Q: What does PET-OMat-S (machine-learned potential) give for La2RhGe (Amm2)?
A: The minimum optical phonon frequency ω_min at the Γ point (imaginary modes negative) is 53.83 cm^-1.

Task: estimate the PBEsol+D3 result for tetragonal CS₂ (P4₂/mnm).
Answer: average electron effective mass 0.97 m₀

Q: What does r2SCAN+rVV10 give for monoclinic MgKSbTe₃ (P2₁/m)?
A: The magnitude of the Mg quadrupole coupling constant is 1.86 MHz, the highest pure quadrupole resonance frequency of magnesium is 0.497 MHz, the V_zz(Sb) is -7.85 ×10²¹ V/m², the quadrupole asymmetry parameter for antimony is 0.03, the magnitude of the Sb quadrupole coupling constant is 103 MHz and the highest pure quadrupole resonance frequency of antimony is 30.9 MHz.

Q: What does DFT-r2SCAN give for triclinic Nb₃ScBi₆O₁₈ (P1)?
A: The electron m* (∥ b) is 0.66 m₀ and the conduction-band effective mass along a is 1.3 m₀.

Q: What does DFT-r2SCAN give for Ba3LuB9O18 (P63/m)?
A: The B 2p orbital occupancy per atom is 1.1, the boron 2p band centre (filled states only, valence band top at zero) is -4.85 eV, the O 2p orbital occupancy per atom is 5.0 and the oxygen 2p band centre (filled states only, valence band top at zero) is -2.77 eV.

Q: What does SOGGA give for tetragonal Al₂AuBaGe (I4mm) (remark: doubtful: it includes the strain energy of another functional's geometry)?
A: The formation energy is -0.56 eV per atom.

Task: estimate the DFT-r2SCAN result for rhombohedral Al₄Zr₂C₅ (R3̄m).
Answer: formation energy -0.50 eV per atom

Q: What does DFT (LDA) give for trigonal In₃Fe₂ (P3̄m1)?
A: The magnetic moment is 0.81 Bohr magnetons per atom.

Q: What does r2SCAN+rVV10 give for orthorhombic CuO₂F (C222₁) (300 K)?
A: The Λ_median of heat-carrying phonons is 22 nm, the κ-weighted median phonon speed is 3.3 km s⁻¹ and the median relaxation time of heat-carrying phonons is 6.6 ps.

Q: What does DFT-r2SCAN give for orthorhombic CuPtRuTi (Pmmm)?
A: The unscreened free-electron (Drude) plasma energy is 4.12 eV, the minimum unscreened ħω_p over polarizations is 3.33 eV, the energy of the lowest plasmon mode is 22.40 eV, the solar energy absorption of an opaque layer is 38 %, the luminous transmittance T_lum for a 10 nm thin film is 8 % and the width of the hyperbolic region is 0.00 eV.

Q: What does r2SCAN+rVV10 give for cubic MgK₆Br₈ (Fm3̄m)?
A: The E_above_hull is 21 meV/atom, the atomisation energy per atom is 3.19 eV per atom and the crystal density is 2.77 g/cm^3.

Q: What does DFT-r2SCAN give for rhombohedral Al₃FeSc₂ (R3̄m)?
A: The ρλ along the worst axis is 13.8 ×10⁻¹⁶ Ω m² and the transport spin polarisation is 24 %.

Q: What does r2SCAN+U give for MgV(CO3)2 (R-3)?
A: The paramagnetic Curie temperature θ_p is -9.5 K.

Task: estimate the EAM (force field) result for Pt3Mg (Pm-3m).
Answer: volume per atom 15.6 Å³ per atom
Experimentally, Pt3Mg (P4/mmm) has a volume of 14.00 Å³/atom (diffraction).

Q: What does r2SCAN + SOC give for positive charge carriers (holes) in rhombohedral BiBaO₃ (remark: The undoped crystal's own electrons and holes change the coefficient by 10 μV/K or more up to 10¹⁸ per cm³ at 300 K, up to 10²⁰ at 600 K and up to 10²⁰ at 900 K, and the second set's often at heavier doping and lower temperature too. Those values, of which some even have their sign reversed, hang on the gap, and on giving electrons and holes the same relaxation time. r2SCAN usually makes a gap too narrow. HSE06 gives these bands a gap of 0.67 eV)?
A: The Seebeck coefficient (1e+18 cm⁻³ doping, 600 K) is -65 uV/K, the Seebeck coefficient (1e+19 cm⁻³ doping, 600 K) is 123 uV/K, the Seebeck coefficient (1e+20 cm⁻³ doping, 600 K) is 304 uV/K and the Seebeck coefficient (1e+21 cm⁻³ doping, 600 K) is 113 uV/K.

Task: estimate the r2SCAN+rVV10 result for the (100) facet of tetragonal ZnZr₂ (I4/mmm).
Answer: surface energy 2.07 J/m2

Q: What does DFT (LDA) give for tetragonal SnMnBa (P4/nmm)?
A: The largest local magnetic moment (spin contribution) is 3.784 μB.

Task: estimate the r2SCAN+rVV10 result for amorphous Hf46Al44La5Si5 oxide (remark: a learned potential made the glass).
Answer: Cahill–Pohl κ_min at room temperature 1.1 W m⁻¹ K⁻¹, Cahill-Pohl minimum thermal conductivity at high temperature 1.2 W m⁻¹ K⁻¹, longitudinal wave velocity 5.40 km s⁻¹ and shear wave speed 2.92 km s⁻¹

Q: What does PBEsol + SOC give for B2 HgCa?
A: The temperature coefficient of resistivity at room temperature is 0.34 % per K, the volume resistivity at 77 K is 4.1 μΩ·cm, the electrical resistivity ρ at room temperature of a 8 nm wire oriented along the most favourable of the three axes is 24 μΩ·cm, the current-weighted MFP at room temperature is 7.1 nm, the Drude scattering time τ at room temperature is 8.8 fs and the electronic thermal conductivity κ_e at room temperature estimated using the Wiedemann-Franz law is 41 W m⁻¹ K⁻¹.

Q: What does HSE06 + SOC give for positive charge carriers (holes) in orthorhombic AlNaF₄ (Cmcm)?
A: The Seebeck coefficient (1e+18 cm⁻³ doping, 300 K) is 750 uV/K, the Seebeck coefficient (1e+19 cm⁻³ doping, 300 K) is 552 uV/K, the Seebeck coefficient (1e+20 cm⁻³ doping, 300 K) is 354 uV/K and the Seebeck coefficient (1e+21 cm⁻³ doping, 300 K) is 159 uV/K.

Task: estimate the DFT-HSE06 result for the point defect F_O in orthorhombic LuLaO₃ (Wyckoff 4c, x = 0.45, y = 0.25, z = 0.62) (remark: further charges may be stable).
Answer: trap level E_t − E_v (1-/1+) 5.37 eV and trap depth E_c − E_t (1-/1+) 0.99 eV

Task: estimate the G0W0 from r2SCAN result for β-NaFeO2-type MgSiN₂.
Answer: theoretical G0W0 direct quasiparticle gap 6.77 eV

Task: estimate the r2SCAN+rVV10 result for tetragonal Hf₃Te₂ (I4/mmm).
Answer: maximum phonon wavenumber 184 cm^-1, DOS-weighted average phonon frequency ω_av 119 cm^-1, Θ_D from the first moment of the phonon DOS 229 K, largest gap in the phonon spectrum 0 cm^-1, zero-point energy correction 22.2 meV/atom and heat capacity per unit mass at constant volume and 298 K 0.153 J/g·K

Q: What does r2SCAN+U+rVV10 give for monoclinic CuGeO₃ (C2/m)?
A: The theoretical bandgap energy is 2.23 eV.
In experiments on CuGeO3 (orthorhombic chain germanate, Pmma), the band gap is 3.5 eV (optical absorption).